When caesium silver antimony chloride double perovskite (on the r2SCAN+rVV10 structure) is calculated with G0W0 from r²SCAN, plus r²SCAN's shift by spin-orbit coupling, the computed least direct gap is 3.80 eV.
When Ga₂SrTe₄ [Cccm] is calculated with r²SCAN+rVV10, the computed least direct gap is 0.80 eV and the computed band gap with spin-orbit coupling is 0.50 eV. Experiment gives Ga2SrTe4 (I4/mcm) a band gap of 0.93 eV (powder, 295 K, diffuse reflectance).
We ran r²SCAN+rVV10 on NpAlBa₂Te₅ [Cmc2₁] and found that its computed least direct gap is 0.93 eV and its computed band gap with spin-orbit coupling is 0.67 eV.
We ran HSE on YRb₂IO₆ [R-3m] and found that its computed least direct gap is 3.96 eV, its computed band gap with spin-orbit coupling is 3.96 eV and its computed least direct gap with spin-orbit coupling is 3.96 eV.
We ran r²SCANh on WLuO₄ [P2/c] and found that its computed least direct gap is 1.43 eV, its density is 10.01 g/cm³ and its energy above competing phases is 55 meV/atom.
We ran r²SCAN+U on Mg(VO)2(PO4)2 [C2/m] and found that its computed least direct gap is 2.18 eV.
When CrSbSe3 [Pnma] is calculated with HSE, the computed least direct gap is 1.52 eV.
We ran HSE on C₂₀H₁₈CoN₆O₁₀ [P-1] and found that its computed least direct gap is 3.50 eV.
When C₇H₆N₂S₂ [P2₁/c] is calculated with HSE, the computed least direct gap is 3.57 eV and the computed band gap with spin-orbit coupling is 3.50 eV.
When GaBa₂Se₄ [P2₁/c] is calculated with HSE06+D3, the computed least direct gap is 1.90 eV. Experiment gives it a band gap of 1.63 eV (UV/vis/NIR diffuse reflectance).
When K2Si2O5 [Cc] is calculated with B3LYP (remark: it relaxed far from the starting structure), the computed least direct gap is 6.26 eV.
When PaHgCuTe₃ [P2₁/m] is calculated with r²SCAN+rVV10, the computed least direct gap is 0.40 eV and the computed band gap with spin-orbit coupling is 0.25 eV.
We ran HSE on LaAlN2 [I-42d] and found that its computed least direct gap is 3.43 eV, its computed band gap with spin-orbit coupling is 3.19 eV, its density is 5.76 g/cm³ and its energy above competing phases is 179 meV/atom.
When AuLaO₂ [R-3m] is calculated with HSE, the computed least direct gap is 3.82 eV, the computed band gap with spin-orbit coupling is 3.44 eV and the computed least direct gap with spin-orbit coupling is 3.45 eV.
When SrB₂S₄ [P2₁/c] is calculated with HSE, the computed least direct gap is 3.82 eV and the computed band gap with spin-orbit coupling is 3.82 eV.
When Cs5PaO6 [C2/m] is calculated with HSE, the computed least direct gap is 0.68 eV.
We ran HSE on ZnHgGeS₄ [I-4] and found that its computed least direct gap is 2.43 eV, its computed band gap with spin-orbit coupling is 2.39 eV and its computed least direct gap with spin-orbit coupling is 2.41 eV.
We ran r²SCAN+U on FeZnSiO₄ [Cmcm] and found that its computed least direct gap is 1.97 eV.
We ran GW (G0W0 from r²SCAN) on SrGeB₂O₆ [R-3] and found that its computed least direct gap is 8.09 eV, its quasiparticle weight at valence top is 0.80, its quasiparticle weight at conduction bottom is 0.85, its computed band gap with spin-orbit coupling is 7.77 eV and its computed least direct gap with spin-orbit coupling is 8.08 eV.
When BaBiBO4 [P21/m] is calculated with HSE, the computed least direct gap is 3.86 eV, the computed band gap with spin-orbit coupling is 3.56 eV and the computed least direct gap with spin-orbit coupling is 3.66 eV.
When RbBeH3 [P21/c] is calculated with r²SCAN, the computed least direct gap is 4.75 eV.
When chalcopyrite CuBSe2 [I-42d] is calculated with HSE, the computed least direct gap is 2.38 eV, the computed band gap with spin-orbit coupling is 2.34 eV, the density is 5.68 g/cm³ and the energy above competing phases is -8 meV/atom.
We ran HSE on AgMn2SnCl8 [P2/m] and found that its computed least direct gap is 1.48 eV.
We ran HSE on FeBr2·4H2O [P21/c] and found that its computed least direct gap is 4.19 eV.
When CsTlMn2Br6 [C2/c] is calculated with r²SCAN+U+rVV10, the computed least direct gap is 3.79 eV and the computed band gap with spin-orbit coupling is 3.59 eV.
When MoInSr₂O₆ [P2₁/c] is calculated with HSE, the computed least direct gap is 1.66 eV.
We ran HSE on SnCa₃F₂ [Pnma] and found that its computed least direct gap is 1.45 eV.
We ran HSE on KSiF₅ [Imm2] and found that its computed least direct gap is 9.05 eV and its computed band gap with spin-orbit coupling is 9.05 eV.
We ran HSE on Ba₃ScCO₃F₇ [Cmcm] and found that its computed least direct gap is 7.19 eV and its computed band gap with spin-orbit coupling is 7.14 eV.
When Ni₅Sr₆O₁₅ [R32] is calculated with HSE, the computed least direct gap is 2.39 eV.
We ran HSE on Tl3HoSc2Te6 [C2/m] (remark: 4f levels left out) and found that its computed least direct gap is 1.17 eV.
When Sc₂Se₂S [C2/m] is calculated with HSE, the computed least direct gap is 2.37 eV.